DFT results

Y4N2SeS2 (C2/m), holes | HSE06 + SOC | peak τ-scaled power factor σS²/τ at 300 K 6.0 ×10¹⁰ W/(m K² s) | peak τ-scaled power factor σS²/τ at 600 K 17 ×10¹⁰ W/(m K² s) | peak τ-scaled power factor σS²/τ at 900 K 26 ×10¹⁰ W/(m K² s)
Ba2SnBiAs (P21/m) | r2SCAN+rVV10 | ε2 at 3 eV excluding the intraband (Drude) term 13 | ε2 at 5 eV excluding the intraband (Drude) term 7.0
BaZrGeO5 (C2/c) | r²SCAN | upper limit of the phonon spectrum 846 cm⁻¹
γ-(NH4)2SiF6 | r2SCAN+rVV10 | mean N Bader volume 13.1 Å3 | mean H Bader volume 2.4 Å3 | mean Si Bader volume 2.3 Å3 | mean F Bader volume 13.7 Å3
Ba2Mg (P4/mmm) | r²SCAN | Drude plasma frequency 2.57 eV | RMS Fermi velocity 3.70 ×10⁵ m/s | ρ0 × λ 30.4 ×10⁻¹⁶ Ω m² | plasma frequency along the direction where it is lowest 1.90 eV | maximum plasma frequency 2.85 eV | figure of merit ρλ along the optimal transport axis 24.4 ×10⁻¹⁶ Ω m²
KAgO (I4/mmm), Ag-site Ni (Ni_Ag), defect formation energy minimized over growth conditions | r2SCAN with HSE06 band edges | defect formation energy with EF halfway between the VBM and CBM 1.14 eV
V4Mo2C3As3 (C2/c) | r²SCAN | main component Vzz of the EFG tensor at Mo 2.41 ×10²¹ V/m² | EFG asymmetry parameter η at the Mo site 0.36 | modulus of the molybdenum nuclear quadrupole coupling e²Qq/h 1.28 MHz | highest zero-field quadrupole resonance frequency of the Mo nuclei 0.376 MHz
Ru3Zn (P-6m2), ε_biax = +2% in the (10-10) plane, all other strains zero | r²SCAN | density of states within about 0.2 eV of the Fermi energy 0.579 states/eV per atom | mean Fermi velocity ⟨vF⟩ 5.049 10⁵ m/s | total energy per atom referenced to zero strain 19.34 meV per atom | mean biaxial stress (tension positive) 10.77 GPa
Hf2Pd2InBi (001) surface (I-42d), outermost layer 2 Pd, subsurface Hf2InBi, from the bulk band edges | HSE | conduction band minimum below the vacuum level 3.67 eV
Hf3Zr9O4 (10-11) surface (R32) | r²SCAN | γ_surf 2.01 J m⁻²
CdZn4Se3Te2 (R3m) | PET-MAD-S 1.6 (machine-learned potential) (remark: without LO-TO splitting) | highest-frequency Γ mode without LO–TO splitting 231 cm⁻¹
Sr2HgO2I2 (C2/m) | r2SCAN+rVV10 | energy above the ground-state hull 0.0 meV per atom | cohesive energy 3.90 eV atom⁻¹ | crystallographic density Dx 6.09 g/cm^3 | heat of formation with spin-orbit effects included -2.003 eV atom⁻¹
B13C2 (01-12)/CrN (100) interface | r2SCAN+rVV10 | minimum interfacial distance 1.46 Å | interface dipole 1.39 eV
L12 TiPt3 (Pm-3m) | optB86b-vdW | volume per atom 15.1 Å3/atom [measured: volume 14.80 Å³/atom (diffraction)]
MgS (R3m), S-site P (P_S), at (0, 0, 0.31), Wyckoff 3a | DD-RSH-CAM (remark: further charges may be stable) | charge-state transition level (+2/+3) referenced to the VBM 1.26 eV | charge-state transition level (+2/+3) under the CBM 4.34 eV | charge-state transition level (+1/+2) referenced to the VBM 1.64 eV | charge-state transition level (+1/+2) under the CBM 3.96 eV | charge-state transition level (0/+1) referenced to the VBM 2.03 eV | donor ionization energy (0/+1) 3.58 eV
Ca3In2P4 (Pnnm) | r²SCAN | high-frequency dielectric constant ε∞ 8.88 | vibrational part of the static dielectric constant 10.6 | index of refraction (n) 2.98 | Δn 0.094 | sub-gap reflectivity R 0.247 | electronic polarizability 37.3 Å³ per formula unit
KPu2SnBr8 (P2/m) | r2SCAN+rVV10 | net magnetic moment μ 0.92 Bohr magnetons per atom
Zr3TiN (C2/m), (010) surface, ending in ZrTiN over Zr | r²SCAN | work function 3.30 eV
SrCuCl4 (I4/mcm) | GGA-PBEsol (remark: not the ground state) | volume per atom 24.1 Å3/atom
amorphous Hf88Mg12 oxide | r2SCAN+rVV10 (remark: a learned potential made the glass) | optical relative permittivity ε_opt 4.23 | relative permittivity εr (static) 19.1
rhombohedral Ni3S2 | r²SCAN | Δa/a (%) per 1% ΔV/V 0.30 | Δc/c0 in percent at a ΔV/V0 of 1% 0.39
Ca3SnTe4 (P4/mmm) | r2SCAN+rVV10 | incompressibility 43 GPa
FeRuIr4 (P2/m) | GGA-PBEsol | net magnetic moment μ 0.32 Bohr magnetons per atom
C15 NbCr2 (Fd-3m), +1% biaxial strain in the (001) plane | r2SCAN+rVV10 | density of states within about 0.2 eV of the Fermi energy 0.982 states/eV per atom | total energy per atom referenced to zero strain 1.879 meV per atom | mean biaxial stress (tension positive) 2.188 GPa
Ru3Ti deposited on ZrO2 | r²SCAN (remark: a learned potential made the glass; this method failed a lab check: effective work function on HfO₂) | effective work function 4.277 eV
Ba3Sb2S7 (C2/c), Ba vacancy, site 8f at 0.13 0.26 0.44 | r2SCAN+rVV10 with HSE06 band edges (remark: further charges may be stable) | number of unpaired electrons (q = +3) 1 | number of unpaired electrons (q = +2) 0.00 | number of unpaired electrons (q = +1) 1 | number of unpaired electrons (q = 0) 0.00 | number of unpaired electrons (q = -2) 0.00
C26H20N2O4S4 (P-1) | r2SCAN+rVV10 shifted to the HSE06 gap | theoretical onset–gap separation (E_onset − E_gap) 0.00 eV | direct optical absorption onset E_onset at 10 μm⁻¹ 1.75 eV | ideal solar cell efficiency for a 0.5 μm thick absorber with direct absorption only 25.4 %
TiNi5Al4 (P4/mmm) | r²SCAN | volume per atom 12.1 Å3/atom
LaNbO4 (I41/a), Nb-site Al (Al_Nb), sublattice concentration 1/8 | N12 (remark: doubtful: it includes the strain energy of another functional's geometry) | substitution energy E_sub 5.18 eV
Sc4Ag2ZnGa (R-3m) | r²SCAN | real permittivity ε′ at 633 nm 1.7 | imaginary part of the relative permittivity at 633 nm 13
Ni2Pt3O8 (C2/m) | r2SCAN+U | stiffness coefficient c44 80.4 GPa | stiffness coefficient c55 61.9 GPa | stiffness coefficient c66 37.4 GPa | stiffness coefficient c15 25.4 GPa | stiffness coefficient c25 -2.8 GPa | stiffness coefficient c35 20.7 GPa
K2SeS (P63mc), +1.5% biaxial strain in the (0001) plane | GGA-PBEsol (remark: doubtful) | total (electronic + ionic) dielectric constant 7.5